Computed values

HfTi<sub>5</sub>O<sub>6</sub> [P-6] was studied in r2SCAN+U, where its site magnetic moment (max.) equals 0.70 Bohr magnetons, its saturation magnetization equals 0.01 T, its absolute spin polarisation at the Fermi level equals 14 % and its ferromagnetic stabilization energy relative to the lowest competing magnetic order equals -34 meV per magnetic atom.
Eu<sub>2</sub>GeSe<sub>4</sub> [P2<sub>1</sub>/m] was studied in r2SCAN+rVV10, where its calculated lowest direct bandgap equals 0.15 eV.
GaGeBi<sub>2</sub> [R3m] was studied in r2SCAN+rVV10, where its calculated bandgap energy equals 0.00 eV.
Within PET-MAD-S 1.6 (machine-learned potential), RbKPdBr4 [Pmmm] (at 6 GPa) is found to have a lowest optical phonon frequency at Γ (imaginary shown as negative) of 79.73 1/cm.
Within r2SCAN+rVV10, MnMoSe<sub>4</sub> [P-6m2] is found to have a ⟨V<sub>Bader</sub>⟩(Mn) of 10.3 Å3, a ⟨V<sub>Bader</sub>⟩(Mo) of 14.1 Å3 and a ⟨V<sub>Bader</sub>⟩(Se) of 25.0 Å3.
Within r2SCAN+rVV10, the orthorhombic Si<sub>2</sub>N<sub>2</sub>O(100)/trirutile Bi<sub>2</sub>MgO<sub>6</sub>(101) interface is found to have a shortest distance across the interface of 1.61 Å.
Within r2SCAN, MgNiAl<sub>5</sub> [P4/mmm] is found to have a Ni 3d electron count per atom (filled states) of 8.9, a DOS-weighted average of E − E<sub>F</sub> over occupied Ni 3d states of -2.89 eV, an Al 3p electron count per atom (filled states) of 2.3 and a DOS-weighted average of E − E<sub>F</sub> over occupied Al 3p states of -3.97 eV.
Within HSE06, Pb<sub>2</sub>ZrSnO<sub>6</sub> [Pmm2] (+2% equibiaxial strain in (001)) is found to have a cell length a of 4.209 Å, a b-axis lattice constant of 5.921 Å, a unit cell dimension c of 5.811 Å, a ρ of 8.260 g cm⁻³, an average nearest-neighbor distance of 2.108 Å and a minimum distance from Sn to its nearest neighbors of 2.021 Å.
YInTeO6 [P312] was studied in r2SCAN shifted to the HSE06 gap, where its direct absorption onset at α = 1 μm⁻¹ equals 4.91 eV, its calculated absorption edge offset above E<sub>g</sub> equals 0.28 eV, its direct absorption onset at α = 10 μm⁻¹ equals 5.71 eV, its direct contribution to the absorption coefficient at 589 nm equals 0.00 per μm and its η<sub>max</sub> of an ideal 0.5 μm thick solar cell (direct transitions only) equals 0.0 %.
AgCuSnF6 [P-31c] was studied in r2SCAN, where its total m<sub>s</sub> (with SOC) equals 0.06 μB per formula unit.
CuScTe<sub>2</sub> [P3m1] was studied in r2SCAN+rVV10, where its electron mass m* in the basal (ab) plane equals 0.60 m0 and its effective electron mass in the c direction equals 0.83 m0.
Hf<sub>4</sub>VRu<sub>5</sub> [P4/mmm] was studied in r2SCAN, where its product of resistivity and electron mean free path along the least favourable axis equals 33.4 ×10⁻¹⁶ Ω m².
Within r2SCAN, Nb<sub>4</sub>AuSnB<sub>2</sub> [P-6m2] is found to have a Nb 4d projected DOS at the Fermi level (states/eV per Nb atom) of 0.70, an Au 5d projected DOS at the Fermi level (states/eV per Au atom) of 0.12, a Sn 5s projected DOS at the Fermi level (states/eV per Sn atom) of 0.007, a Sn 5p projected DOS at the Fermi level (states/eV per Sn atom) of 0.11 and a B 2p projected DOS at the Fermi level (states/eV per B atom) of 0.086.
Within HSE06+SOC, electrons in K3(B12H12)Br [R-3m] is found to have a Seebeck coefficient at 300 K and a carrier concentration of 1e+18 cm⁻³ of -389 μV/K, a Seebeck coefficient at 300 K and a carrier concentration of 1e+19 cm⁻³ of -199 μV/K and a Seebeck coefficient at 300 K and a carrier concentration of 1e+20 cm⁻³ of -61 μV/K.
Within r2SCAN shifted to the HSE06 gap+SOC, KPbB5O9 [P21/c] is found to have a n<sub>b</sub>(589 nm) of 1.69, a n(589 nm) at 29° from c of 1.70 and a principal refractive index at 589 nm (33° from a) of 1.73.
Within r2SCAN, Li<sub>5</sub>Si<sub>2</sub>As<sub>4</sub> [C2/m] is found to have a Si 3p electron count per atom (filled states) of 2.6, an As 4s electron count per atom (filled states) of 1.6, a DOS-weighted average of E − E<sub>F</sub> over occupied As 4s states of -10.62 eV, an As 4p electron count per atom (filled states) of 4.2 and a DOS-weighted average of E − E<sub>F</sub> over occupied As 4p states of -2.50 eV.
SrCa<sub>8</sub>Ir<sub>2</sub> [C2/m] was studied in r2SCAN, where its plasma energy equals 2.36 eV, its root mean square (RMS) electron velocity on the Fermi surface equals 3.37 ×10⁵ m/s, its ρλ equals 32.4 ×10⁻¹⁶ Ω m², its minimum unscreened plasma frequency equals 2.27 eV, its ω<sub>p</sub>,max equals 2.40 eV and its resistivity × MFP along the best axis equals 30.6 ×10⁻¹⁶ Ω m².
W2Cr [I4/mmm] was studied in LDA, where its calculated bandgap energy equals 0.00 eV.
BiScIrO<sub>6</sub> [P-31c] was studied in r2SCAN+rVV10, where its ρ equals 7.75 g cm⁻³, its energy above the convex hull of competing phases equals 52 meV atom⁻¹ and its E<sub>coh</sub> per atom equals 5.27 eV per atom.
Within r2SCAN+rVV10, rock-salt SrSe [Fm-3m] is found to have an E<sub>hull</sub> of 0.0 meV atom⁻¹, an E<sub>coh</sub> per atom of 4.71 eV per atom and a ρ of 4.55 g cm⁻³. In the lab, it shows a cohesive energy of 4.02 eV per atom (heats of formation) and a density of 4.54 g/cm³.
Within SOGGA, Sc2C [P-3m1] is found to have an average DOS within approximately ±0.4 eV of the Fermi level of 0.814 states/eV per atom.
Within HSE06+D3, orthorhombic InS is found to have a V/N of 22.7 Å³/atom. Experiment gives it a volume of 23.29 Å³/atom (diffraction).
Within PBEsol+SOC, Ir<sub>2</sub>ZnAl [P4/mmm] is found to have a phonon energy ħω below which 50% of the resistivity ρ(77 K) arises of 13 meV.
Within r2SCAN, BeFeS2 [R3m] is found to have a shear modulus μ of 39 GPa and a Young's modulus of 100 GPa.